ordered Ba0.25Sr0.75TiO3 [No. 107] by G0W0 with the Bethe-Salpeter equation (from r²SCAN) => calculated E_g^opt (G0W0+BSE) 3.25 eV, calculated exciton binding energy E_b accounted for in the optical band gap 0.43 eV [experiment: Ba0.25Sr0.75TiO3 (alloy, Pm-3m): band gap = 3.4 eV (film, UV-vis spectrophotometry)]